Task: estimate the hybrid DFT (HSE06) result for Pb2MgWO6 (C2/m).
Answer: calculated electronic band gap 3.22 eV

Q: What does r²SCAN linear response give for CaMnTc₂O₆ (R3) (transition: Curie)?
A: The linear-response mean-field estimate of the Curie point is 745 K, the paramagnetic Curie temperature θp from linear-response theory is -491 K and the magnon bandwidth from linear-response theory is 204 meV.

Task: estimate the r²SCAN+rVV10 result for Hg₃Te₂Cl₂ (I2₁3).
Answer: E_f -0.55 eV per atom

Q: What does DFT (r2SCAN) give for hcp Cd (4 GPa) (remark: doubtful: the cell's symmetry or starting geometry may have kept it from a lower structure)?
A: The mean density of states in a window of roughly ±0.2 eV centred on EF is 0.293 states/eV per atom and the average Fermi velocity is 11.73 10⁵ m/s.

Task: estimate the r²SCAN+U result for TiF₂ (P4₂/mnm).
Answer: cell volume per atom 13.3 Å³ per atom
In experiments on TiF2 (Fm-3m), the volume is 11.42 Å³/atom (diffraction).

Q: What does DFT-PBEsol give for CuPt-ordered In₀.₅Al₀.₅P?
A: The Debye temperature derived from elastic moduli is 374.7 K.

Task: estimate the PET-OMAD-S (machine-learned potential) result for maldonite (Au₂Bi) (4 GPa).
Answer: polycrystalline longitudinal sound velocity 3.327 km/s, aggregate shear-wave velocity VS 1.364 km/s and Debye temperature derived from elastic moduli 168.8 K
Experimentally, Au2Bi (cubic Laves phase, Fd-3m) at ambient pressure has a Debye temperature of 153 K (single crystal, calorimetric, low-temperature heat capacity).

Q: What does DFT (r2SCAN) give for double perovskite NaBa₂IO₆?
A: The crystallographic density Dx is 5.95 g/cm³, the signed distance to the hull of all other phases (positive above) is -80 meV atom⁻¹ and the atomisation energy per atom is 4.35 eV per atom.

Task: estimate the DFT (r2SCAN) result for V₂Mn₄BeB₂ (I4/mcm).
Answer: largest local moment 2.42 μB, saturation magnetic polarisation Js 0.00 T and Fermi-level spin polarization magnitude 0.0 %

Task: estimate the DFT (r2SCAN) result for SiC: 4H-SiC with 1 C, 1 O and 1 P added, in charge state −1, structure 5d3a17.
Answer: relative energy (starting structure = 0) -0.73 eV

Q: What does the RPA on formation and cohesion (on PBEsol's orbitals) give for CsCl-type PdIn (remark: from fcc In)?
A: The RPA energy of formation ΔEf is -0.59 eV per atom.
When PdIn (Pm-3m) is measured, the formation enthalpy is -122.8 kJ/mol (powder, 320 K, liquid-tin solution calorimetry).

Task: estimate the DFT (r2SCAN) result for CaP₃ (P1̄).
Answer: crystallographic density Dx 2.72 g/cm³, signed distance to the hull of all other phases (positive above) -25 meV atom⁻¹, atomisation energy per atom 3.81 eV per atom and DOS(EF) 0.00 per eV per atom

Q: What does MACE-MPA-0+D3(BJ) (machine-learned potential) give for a sheet of BiSbSeTe2 (C2/m) (2 layers)?
A: The cleaving energy is 0.43 J/m².

Task: estimate the DFT-PBE result for NbNiB (Cmcm).
Answer: elastic shear modulus 141 GPa and Young's modulus E 354 GPa

Q: What does DFT (r2SCAN) give for Co₂CrO₆ (P3̄1m)?
A: The cell volume per atom is 10.3 Å³ per atom.

Q: What does DFT (r2SCAN) give for AlOBr (Pmmn)?
A: The crystallographic density Dx is 3.99 g/cm³, the signed distance to the hull of all other phases (positive above) is 49 meV atom⁻¹ and the atomisation energy per atom is 4.93 eV per atom.

Q: What does r²SCAN+rVV10 give for Li₆ZnO₄ (P4₂/nmc)?
A: The calculated direct gap Eg^dir is 4.33 eV.

Q: What does PET-OMat-S (machine-learned potential) give for VRh2Sn (I4/mmm) (+0.5% biaxial strain in the (001) plane)?
A: The cell volume per atom is 15.5 Å³ per atom.
In the lab, unstrained VRh2Sn (I4/mmm) shows a volume of 15.04 Å³/atom (diffraction).

Task: estimate the DFT (r2SCAN) result for IBrCl (P1̄).
Answer: Cl EFG Vzz 35.67 10²¹ V/m², field-gradient asymmetry (Vxx − Vyy)/Vzz at the Cl nucleus 0.07, NQR frequency ν(³⁵Cl) 35.26 MHz and ³⁵Cl NQCC 70.46 MHz

Task: estimate the DFT (r2SCAN) result for TiVMn₃ (P4/nmm).
Answer: DOS(EF) 0.64 per eV per atom

Task: estimate the DFT (LDA) result for a 2D slab of rhombohedral WS₂ (2 layers thick).
Answer: cleaving energy 0.20 J/m²

Q: What does DFT-PBE give for the (110) surface of rock-salt AgCl (Fm-3m) (9.6 Å film)?
A: The surface ionization energy is 5.42 eV.
Experiment gives AgCl (Fm-3m) a surface ionisation energy of 7.55 eV (UPS).

Q: What does r²SCAN+rVV10 give for PbGaNbO₆ (P312)?
A: The net magnetic moment μ is 0.00 μ_B/atom.

Q: What does DFT (r2SCAN) give for SrBe₃O₄ (R3)?
A: The E_f is -2.91 eV per atom.